| crystal | space group | case | theory | remark | result | experiment |
|---|---|---|---|---|---|---|
| ordered Ta0.5Nb0.5Co3Al2 | I4/mmm | -2.25% (001) biaxial strain | DFT-LDA | - | DOS within ~0.4 eV of EF 0.572 states/eV per atom | - |
| Mo3SSe7Ti | Cm | under an applied pressure of 2 GPa | mBEEF | - | DOS within ~0.4 eV of EF 0.313 states/eV per atom | - |
| V-Ir-Zn compound V2Ir3Zn | P4/mmm | - | DFT-LDA | - | DOS within ~0.4 eV of EF 0.853 states/eV per atom | - |
| delta-Cr | - | - | mBEEF | - | DOS within ~0.4 eV of EF 0.689 states/eV per atom | - |
| iridium silicide Ir2Si | Fm-3m | - | LDA (VWN) | - | DOS within ~0.4 eV of EF 0.799 states/eV per atom | - |
| infinite-layer SrCuO2 | P4/mmm | - | r²SCAN+SOC | - | DOS within ~0.4 eV of EF 0.183 states/eV per atom | - |
| ordered CuSn0.5Si0.5P2 | Ama2 | - | r2SCAN meta-GGA | doubtful: the average over energy may be far from the value at the Fermi level itself, and can even change the other way | DOS within ~0.4 eV of EF 0.327 states/eV per atom | - |
| titanium niobium aluminum carbide TiNbAlC | P-3m1 | Hf-for-Ti substitution, 25% Hf-doped | r2SCAN meta-GGA | - | DOS within ~0.4 eV of EF 0.329 states/eV per atom | - |
| C3Hf2N4Zr5 | Cm | neutral N vacancy defect (site 4 of 4), 42-atom host supercell | r²SCAN+SOC | - | DOS within ~0.4 eV of EF 0.217 states/eV per atom | - |
| Heusler AlCo2Nb | Fm-3m | - | WC | - | DOS within ~0.4 eV of EF 0.489 states/eV per atom; maximum spin magnetic moment on a single atom 0.978 μB | ordered moment = 0.67 μB (for Co) |
| MnGaGe | P4/nmm | In substituting for Ga, 1 in 8 | HSE06 hybrid DFT | - | DOS within ~0.4 eV of EF 0.268 states/eV per atom; spin polarisation near the Fermi level 0.31 %; total spin moment ms of the cell 30.36 μB; maximum spin magnetic moment on a single atom 4.039 μB | - |
| Ag2SnSb | P21/m | - | r²SCAN-L | - | DOS within ~0.4 eV of EF 0.370 states/eV per atom | - |